NbHSe2 [#194] was studied in vdW-DF-cx, where its calculated minimum direct energy gap equals 1.87 eV. Within r2SCAN+U, VOF [Pca21] is found to have a calculated minimum direct energy gap of 0.42 eV. cubic NaTaO3 was studied in HSE06 hybrid DFT, where its calculated minimum direct energy gap equals 4.57 eV. As measured, NaTaO3 (perovskite, Pnma) has a band gap of 4.0 eV (approximate). CuCrP2Se6 [C2] was studied in r2SCAN+rVV10, where its calculated minimum direct energy gap equals 0.83 eV. Within HSE06 hybrid DFT, RbGeBr3 [#148] is found to have a calculated minimum direct energy gap of 4.07 eV. Within HSE06 hybrid DFT, Cu3GaTe2I2 [#115] is found to have a calculated minimum direct energy gap of 1.22 eV, a ρ_calc of 5.70 g/cc and a signed distance to the hull of all other phases (positive above) of 7 meV atom⁻¹. Within r2SCAN meta-GGA, LiRhSiO4 [P4122] is found to have a calculated minimum direct energy gap of 1.55 eV. Na3HO [#166] was studied in HSE06 hybrid DFT, where its calculated minimum direct energy gap equals 3.88 eV. Within HSE06 hybrid DFT, PbSbO2I [Cmcm] is found to have a calculated minimum direct energy gap of 2.81 eV. In the lab, PbSbO2I (alloy, I4/mmm) shows a band gap of 2.48 eV (UV/Vis diffuse reflectance). WPO4N [#26] was studied in r2SCAN meta-GGA, where its calculated minimum direct energy gap equals 1.78 eV. Within HSE06 hybrid DFT, VMoSeS3 [#156] is found to have a calculated minimum direct energy gap of 1.11 eV. LiCaAlP2 [#36] was studied in HSE06 hybrid DFT, where its calculated minimum direct energy gap equals 1.77 eV and its ρ_calc equals 2.39 g/cc. Within HSE06 hybrid DFT, NaMgAs [#129] is found to have a calculated minimum direct energy gap of 1.76 eV and a ρ_calc of 2.95 g/cc. MnTeO3 [#62] was studied in r2SCAN+U, where its calculated minimum direct energy gap equals 3.29 eV. Within r2SCAN+rVV10, CsCuCl3 [#148] is found to have a calculated minimum direct energy gap of 1.33 eV. In the lab, CsCuCl3 (hexagonal, P6122) shows an optical gap of 2.2 eV (film, 298 K, direct, UV-Vis Tauc plot). Within HSE06 hybrid DFT, Li2CuTaS4 [P-42m] is found to have a calculated minimum direct energy gap of 3.67 eV.